Computed values

With r2SCAN+U shifted to the HSE06 gap, we obtain for NaLi2CeI6 (R3) a real part of the refractive index at 589 nm with the electric field perpendicular to c of 1.89 and a nc(589 nm) of 1.88.
Calculations on ScPSe3S (#2) with r2SCAN+rVV10 shifted to the HSE06 gap yield a principal index of refraction at λ = 589 nm with vibration direction 19° from c of 2.62, a n (λ = 589 nm, E at 13° to b) of 2.91 and a refractive index at 589 nm nearly parallel to a* of 3.07.
Calculations on MnH2Br6 (#15) with r2SCAN+U+rVV10 shifted to the HSE06 gap yield a n (E ∥ b, λ = 589 nm) of 1.74, a principal index of refraction at λ = 589 nm with vibration direction 41° from c of 2.13 and a refractive index at 589 nm in a direction 47° from the a axis of 1.97.
Calculations on SrGa2(SeO3)4 (P-1) with r2SCAN shifted to the HSE06 gap yield a n (λ = 589 nm, E at 19° to b) of 1.82, a principal index of refraction at λ = 589 nm with vibration direction 14° from c of 1.91 and a refractive index at 589 nm in a direction 3° from the a axis of 1.95.
With r2SCAN shifted to the HSE06 gap, we obtain for La2HgO2S2 (#137) a real part of the refractive index at 589 nm with the electric field perpendicular to c of 2.60 and a nc(589 nm) of 2.57.
With r2SCAN shifted to the HSE06 gap, we obtain for SrAgP3O9 (#2) a refractive index at 589 nm in a direction 32° from the a axis of 1.63, a principal index of refraction at λ = 589 nm with vibration direction 41° from c of 1.64 and a n (λ = 589 nm, E at 40° to b) of 1.66.
With r2SCAN+rVV10 shifted to the HSE06 gap, we obtain for AgC5O3NH4S (#5) a principal index of refraction at λ = 589 nm with vibration direction 26° from c of 1.72, a n (E ∥ b, λ = 589 nm) of 1.87 and a refractive index at 589 nm in a direction 20° from the a axis of 1.98.
Calculations on Rb2Ce(BO3)2 (#166) with r2SCAN shifted to the HSE06 gap yield a real part of the refractive index at 589 nm with the electric field perpendicular to c of 1.88 and a nc(589 nm) of 1.74.
With r2SCAN shifted to the HSE06 gap, we obtain for SrMgZn2O4 (#121) a real part of the refractive index at 589 nm with the electric field perpendicular to c of 1.98 and a nc(589 nm) of 1.90.
With r2SCAN+rVV10 shifted to the HSE06 gap, we obtain for C16H11MnN4O3 (#2) a principal index of refraction at λ = 589 nm with vibration direction 40° from c of 1.78, a refractive index at 589 nm in a direction 23° from the a axis of 1.99 and a n (λ = 589 nm, E at 49° to b) of 2.09.
Calculations on Cs2NpSe2Br2 (#139) with r2SCAN+rVV10 shifted to the HSE06 gap yield a real part of the refractive index at 589 nm with the electric field perpendicular to c of 2.21 and a nc(589 nm) of 1.99.
With r2SCAN+rVV10 shifted to the HSE06 gap, we obtain for LiPuH2Cl8 (#2) a refractive index at 589 nm in a direction 33° from the a axis of 1.93, a n (λ = 589 nm, E at 37° to b) of 1.97 and a principal index of refraction at λ = 589 nm with vibration direction 17° from c of 2.01.
Calculations on CaBi(BO3)2 (#148) with r2SCAN shifted to the HSE06 gap yield a real part of the refractive index at 589 nm with the electric field perpendicular to c of 2.71 and a nc(589 nm) of 2.13.
Calculations on Li3ScBr4Cl2 (#5) with r2SCAN shifted to the HSE06 gap yield a principal index of refraction at λ = 589 nm with vibration direction 29° from c of 1.82, a refractive index at 589 nm in a direction 49° from the a axis of 1.87 and a n (E ∥ b, λ = 589 nm) of 1.89.
With r2SCAN+U shifted to the HSE06 gap, we obtain for TlV(SO4)2 (R-3) a real part of the refractive index at 589 nm with the electric field perpendicular to c of 1.78 and a nc(589 nm) of 1.77.
Calculations on ZrN2I4 (#2) with r2SCAN+rVV10 shifted to the HSE06 gap yield a principal index of refraction at λ = 589 nm with vibration direction 26° from c of 2.25, a refractive index at 589 nm nearly parallel to a* of 2.51 and a n (λ = 589 nm, E at 47° to b) of 2.85.
With r2SCAN shifted to the HSE06 gap, we obtain for RbAu(N3)4 (#15) a principal index of refraction at λ = 589 nm with vibration direction 29° from c of 1.56, a n (E ∥ b, λ = 589 nm) of 2.40 and a refractive index at 589 nm in a direction 30° from the a axis of 2.54.
With r2SCAN+rVV10 shifted to the HSE06 gap, we obtain for SO2 (#41) a refractive index along the a axis at 589 nm of 1.73, a n (E ∥ b, λ = 589 nm) of 1.77 and a nc(589 nm) of 1.59. Experiment gives SO2 (Aea2) a refractive index of 1.48 (film, at 670 nm, 85 K, two-angle laser interferometry).
With r2SCAN+U shifted to the HSE06 gap, we obtain for Ti3V5O16 (Cm) a principal index of refraction at λ = 589 nm with vibration direction 30° from c of 2.59, a refractive index at 589 nm in a direction 30° from the a axis of 2.70 and a n (E ∥ b, λ = 589 nm) of 2.71.
Calculations on K2(PF6)F2 (#12) with r2SCAN shifted to the HSE06 gap yield a n (E ∥ b, λ = 589 nm) of 1.32, a refractive index at 589 nm in a direction 22° from the a axis of 1.32 and a principal index of refraction at λ = 589 nm with vibration direction 46° from c of 1.48.
With r2SCAN shifted to the HSE06 gap, we obtain for Cs3In5Ga4 (#119) a real part of the refractive index at 589 nm with the electric field perpendicular to c of 4.04 and a nc(589 nm) of 5.13.
With r2SCAN shifted to the HSE06 gap, we obtain for RaCuO2 (#63) a refractive index along the a axis at 589 nm of 1.90, a n (E ∥ b, λ = 589 nm) of 2.09 and a nc(589 nm) of 3.16.
Calculations on BaNi2S3 (#92) with r2SCAN shifted to the HSE06 gap yield a real part of the refractive index at 589 nm with the electric field perpendicular to c of 2.77 and a nc(589 nm) of 3.18.
With r2SCAN+rVV10 shifted to the HSE06 gap, we obtain for C4H6HgN8S2 (#14) a principal index of refraction at λ = 589 nm with vibration direction 30° from c of 1.86, a n (E ∥ b, λ = 589 nm) of 1.94 and a refractive index at 589 nm in a direction 34° from the a axis of 2.14.
Calculations on C14H8CdN4O4 (#14) with r2SCAN+rVV10 shifted to the HSE06 gap yield a refractive index at 589 nm in a direction 38° from the a axis of 1.68, a principal index of refraction at λ = 589 nm with vibration direction 28° from c of 1.94 and a n (E ∥ b, λ = 589 nm) of 1.97.
Calculations on Er2Cu2O5 (Pna21) with r2SCAN shifted to the HSE06 gap yield a refractive index along the a axis at 589 nm of 2.06, a n (E ∥ b, λ = 589 nm) of 1.96 and a nc(589 nm) of 2.04.
Calculations on Tl2MoBr6 (I4/m) with r2SCAN+U+rVV10 shifted to the HSE06 gap yield a real part of the refractive index at 589 nm with the electric field perpendicular to c of 2.11 and a nc(589 nm) of 2.30.